Calculated properties

| Compound | Space group | System | Functional | Result | experimental value |
|---|---|---|---|---|---|
| MgSm2Si2 | P4/mbm | - | PBE | B0 74 GPa | - |
| ZnSmSi | P6_3/mmc | - | r²SCAN | atomic volume 20.5 Å³ per atom | - |
| alpha-GeTe | R3m | - | QSGW with the vertex | vertex-corrected QSGW band gap 0.76 eV; vertex-corrected QSGW direct band gap 1.01 eV | band gap 0.6 eV (distorted rock salt) |
| Mn2O5P | C2/c | - | r2SCAN+rVV10 | mass per unit volume 4.05 g cm⁻³; E_coh per atom 5.38 eV/atom | - |
| TiCa2O2S2 | I4/mmm | - | r²SCAN | mass per unit volume 3.32 g cm⁻³; decomposition energy (negative if stable) 59 meV per atom; E_coh per atom 5.69 eV/atom | - |
| ZnCdSe2 | P-4m2 | external pressure of 2 GPa | PBEsol+D3 | atomic volume 23.6 Å³ per atom | - |
| Zn5ClO31N9 | P1 | - | r2SCAN+rVV10 | mass per unit volume 2.90 g cm⁻³; decomposition energy (negative if stable) 49 meV per atom; E_coh per atom 3.64 eV/atom | - |
| GaInS2 | R3m | 2D sheet, 4-layer | PET-OMat-S+D3(BJ) (machine-learned potential) | energy of cleavage 0.32 J m⁻² | - |
| AlB2-type HfB2 | - | - | PBEsol | phonon-limited resistivity along the most conductive direction at 300 K 4.50 micro-ohm cm; ratio of the largest to the smallest principal resistivity 1.25; ρ(300 K) for 8 nm × 8 nm wire 27.1 micro-ohm cm | - |
| MnNi3O4 | R-3m | - | a learned potential, quasi-harmonic to first order, on a structure that the potential relaxed and DFT didn't | mean linear thermal expansivity at 300 K calculated with a machine-learned force field (MLFF) 10.0 10⁻⁶/K; average coefficient of linear thermal expansion between 300 and 1000 K from a machine-learned interatomic potential 11.6 10⁻⁶/K; mean Grüneisen constant at 300 K using a machine-learned force field 1.64; thermal pressure coefficient at 300 K from a machine-learning potential 5.88 MPa/K; MLIP-predicted coefficient of thermal expansion αa at 300 K 9.8 10⁻⁶/K; linear thermal expansion coefficient along the b axis at 300 K from a machine-learned potential 9.8 10⁻⁶/K | - |
| MgRb2Br4 | I4/mmm | - | HSE06 | computed band gap Eg 5.04 eV | - |
| hexagonal close-packed Re | - | +2.4% biaxial strain parallel to (0001), zero out-of-plane strain | r²SCAN | lowest ω_opt(Γ) (< 0 if imaginary) -59.62 cm^-1 | - |
| Cu2SrAs2 | I4/mmm | - | r²SCAN | a 4.188 Å; cell parameter along the c axis 10.84 Å; mass per unit volume 6.369 g cm⁻³; average nearest-neighbor distance 2.628 Å | a = 4.272, c = 10.2 Å (ThCr2Si2-type tetragonal, 300 K, powder XRD) |
| AlIrTi | I4mm | - | r²SCAN | lowest ω_opt(Γ) (< 0 if imaginary) 181.9 cm^-1 | - |
| β-Ga2O3 | C2/m | - | r2SCAN, with self-interaction removed | self-trapped hole (STH) binding energy 0.68 eV; hole polaron level above the VBM 1.84 eV | - |
| Y2S3 | Pnma | - | r²SCAN | mass per unit volume 4.21 g cm⁻³; E_coh per atom 5.81 eV/atom | Y2S3 (P21/m): cohesive energy 5.91 eV per atom (heats of formation); Y2S3 (monoclinic, P21/m): density 3.87 g/cm³ (theoretical density) |